Computed values

Compound, Space group, Case, Theory, Remark, Result, observed
Zr2CoNi, P21/m, -, HSE06, -, lowest optical phonon frequency at Γ (imaginary shown as negative) 100.2 1/cm, -
La4Pt2Au5, P2/m, -, r2SCAN, -, "perceptual lightness L* 71; CIELAB a* (+ red, − green) 3; b* value 2; colour coordinate C* (CIELAB) 4", -
C10H5F3N4S, P-1, -, r²SCAN+rVV10, -, H–N nearest-neighbor distance 1.01 Å; C–H nearest-neighbor distance 1.09 Å; C–N nearest-neighbor distance 1.16 Å; C–F nearest-neighbor distance 1.33 Å; shortest C–C distance 1.37 Å; C–S nearest-neighbor distance 1.74 Å, -
Ag2AlAsSe4, I-4, "(110) surface, ending in AgAlSe2 over Se, from the bulk band edges", r²SCAN+rVV10, -, surface ionization potential (IP) 5.35 eV, -
Bi4Ge3O12 (110) deposited on Bi4Si3O12 (110), -, -, r²SCAN+rVV10 with HSE06 band edges, -, valence band offset of Bi4Ge3O12 with respect to Bi4Si3O12 0.28 eV, -
SrMgTe2, R-3m, -, r²SCAN+rVV10 shifted to the HSE06 gap, -, computed absorption edge offset above E_g 0.56 eV; energy at which direct absorption first reaches 10 per micrometre 3.38 eV; coefficient of direct absorption for 589 nm light 0.00 per μm; theoretical maximum power conversion efficiency of a 0.5 μm thick solar cell from direct absorption 3.7 %, -
IrZn3, Pm-3m, (221) facet, r2SCAN, -, WF 4.39 eV, -
Cs2Tl2Se3, C2/m, -, r²SCAN+rVV10, -, effective mass of holes at 14° to the bc-plane normal 0.51 m_e; effective hole mass parallel to b 0.96 m_e; hole effective mass at 14° from the c axis 4.4 m_e, -
LaCe2Fe3Ge9, Fmm2, under biaxial strain of +1.5% in the (001) plane, r2SCAN, -, a-axis lattice constant 6.154 Å; b-axis lattice constant 18.47 Å; unit-cell parameter c 9.791 Å; D_calc 7.404 g/cm3; average nearest-neighbor distance ⟨d_NN⟩ 2.457 Å; shortest Ge–X distance (X in the first shell) 2.246 Å, -
Sr3Ga2As4, C2/c, T = 600 K, r²SCAN+rVV10, -, median mean free path of heat-carrying phonons 16 nm; median group speed of heat-conducting phonon modes 2.3 km/s; median heat-carrier lifetime 5.6 ps, -
Cu2MgSnTe4, I-4, -, r²SCAN + spin-orbit coupling, "The undoped crystal's own electrons and holes change the coefficient by 10 μV/K or more up to 10¹⁹ per cm³ at 300 K, up to 10²⁰ at 600 K and up to 10²⁰ at 900 K, and the second set's often at heavier doping and lower temperature too. Those values, of which some even have their sign reversed, hang on the gap, and on giving electrons and holes the same relaxation time. r2SCAN usually makes a gap too narrow. HSE06 gives these bands a gap of 0.54 eV", "conductivity-to-relaxation-time ratio (undoped, a direction, 300 K) 0.33 ×10¹⁸ per Ω m s; conductivity-to-relaxation-time ratio (undoped, a direction, 600 K) 2.0 ×10¹⁸ per Ω m s; conductivity-to-relaxation-time ratio (undoped, a direction, 900 K) 4.7 ×10¹⁸ per Ω m s; intrinsic electrical conductivity in the c direction divided by the relaxation time at 300 K 0.28 ×10¹⁸ per Ω m s; intrinsic electrical conductivity in the c direction divided by the relaxation time at 600 K 1.6 ×10¹⁸ per Ω m s; intrinsic electrical conductivity in the c direction divided by the relaxation time at 900 K 3.5 ×10¹⁸ per Ω m s", -
CaCrFeP2, I-4m2, -, r2SCAN, -, mean Ca Bader volume 13.4 Å3; mean Cr Bader volume 11.5 Å3; mean Fe Bader volume 12.6 Å3; mean P Bader volume 22.4 Å3, -
ordered Sn0.5Ge0.5Se, R3m, -, HSE06, -, computed band gap 0.77 eV, -
GaAlAsSb, R3m, -, PET-OMat-S (machine-learned potential), -, volume 26.9 Å^3/atom, -
C11H12Cl2, P-1, -, r²SCAN+rVV10, -, E_f 0.12 eV atom⁻¹, -
amorphous Sb19S81, -, -, r²SCAN+rVV10, a learned potential made the glass, harmonic c_V at 100 K 0.289 J g⁻¹ K⁻¹; harmonic c_V at 150 K 0.364 J g⁻¹ K⁻¹; harmonic c_V at 200 K 0.409 J g⁻¹ K⁻¹; harmonic c_V at 250 K 0.438 J g⁻¹ K⁻¹; harmonic c_V at 300 K 0.456 J g⁻¹ K⁻¹; harmonic c_V at 400 K 0.477 J g⁻¹ K⁻¹, -
BaZrO3, R-3, -, r²SCAN + spin-orbit coupling, -, r²SCAN energy gap with spin-orbit interaction 4.95 eV, "BaZrO3 (Pm-3m): band gap = 5.02 eV (powder, diffuse reflectance)"
Y5Ir3, P63/mcm, -, r2SCAN, -, volume 23.4 Å^3/atom, -
Nb5Se3Te, I4/m, randomly mixed alloy, r2SCAN, -, average Nb–Se nearest-neighbor distance 2.70 Å; average Nb–Te nearest-neighbor distance 2.85 Å, -
AuCuBrI, P3m1, -, PET-OMat-S (machine-learned potential), -, lowest optical phonon frequency at Γ (imaginary shown as negative) -28.59 1/cm, -
C24H20BRb, I-42m, positive charge carriers (holes), HSE06 + spin-orbit coupling, "The holes are so heavy that they may hop rather than move in bands, which the calculation assumes", peak τ-scaled power factor σS²/τ at 300 K 7.3 ×10¹⁰ W/(m K² s); peak τ-scaled power factor σS²/τ at 600 K 5.9 ×10¹⁰ W/(m K² s); peak τ-scaled power factor σS²/τ at 900 K 5.1 ×10¹⁰ W/(m K² s), -
Ga, Pnnm, -, r2SCAN, -, D_calc 6.01 g/cm3; energy above the lowest-energy combination of other phases 99 meV atom⁻¹; cohesive energy per atom 2.74 eV atom⁻¹; electronic density of states at the Fermi level N(E_F) 0.31 per eV per atom, "Ga (Cmce): cohesive energy = 277 kJ/mol (heat of sublimation); Ga (orthorhombic, A11, Cmce): density = 5.907 g/cm³"
MgRu4Si3, P4/mmm, -, HSE06, -, computed band gap 0.00 eV, -
CaBiS2Br, C2/m, -, r2SCAN, -, computed band gap 2.31 eV, -
Fe7Al2, P-3m1, -, r2SCAN, -, magnetisation μ_0M 1.85 T; Fermi-level spin polarization -42 %, -
c-In2O3, -, zinc at the indium position adjacent to nitrogen at the oxygen position (Zn_In–N_O), r2SCAN, at or just beyond a band edge in HSE06, (-/2-) defect level above the top of the valence band 2.10 eV, -
Mg2ScZrAu2In2, P-4m2, -, PBEsol, -, lowest optical phonon frequency at Γ (imaginary shown as negative) 28.31 1/cm; phonon-limited basal-plane resistivity at 300 K 38.73 μΩ-cm; c-axis resistivity due to electron-phonon scattering at 300 K 50.53 μΩ-cm; electron-phonon coupling strength λ 0.534; electron mean free path at 300 K 4.610 nm, -
Be4B, P4/nmm, -, BEEF-vdW, -, volume 7.8 Å^3/atom, volume = 8.00 Å³/atom (diffraction)
Cu2AuGa, Pmmn, "(010) facet, terminated by half a layer of AuGa, with 2 Cu beneath", r2SCAN, -, outward displacement of the outermost Au atoms relative to the slab centre -0.12 Å; outward displacement of the outermost Ga atoms relative to the slab centre -0.14 Å, -
WOI3, P42/mnm, -, r²SCAN+U+rVV10, -, electric field gradient (EFG) V_zz at tungsten nuclei -43.8 ×10²¹ V/m²; asymmetry parameter η of the W EFG tensor 0.04; electric field gradient (EFG) V_zz at oxygen nuclei 0.24 ×10²¹ V/m²; asymmetry parameter η of the O EFG tensor 0.64; O quadrupolar coupling constant C_Q (absolute value) 0.149 MHz; frequency of the uppermost O NQR line 0.042 MHz, -
Ba3SrN2F2, Cm, -, r2SCAN, -, volume 21.9 Å^3/atom, -
ZnSnAs2, P-4m2, -, r²SCAN+rVV10, -, 11 component of the elastic stiffness tensor in Voigt notation 121 GPa; 12 component of the elastic stiffness tensor in Voigt notation 26.4 GPa; 13 component of the elastic stiffness tensor in Voigt notation 49.9 GPa; 33 component of the elastic stiffness tensor in Voigt notation 95.2 GPa; 44 component of the elastic stiffness tensor in Voigt notation 47.3 GPa; 66 component of the elastic stiffness tensor in Voigt notation 24.2 GPa, -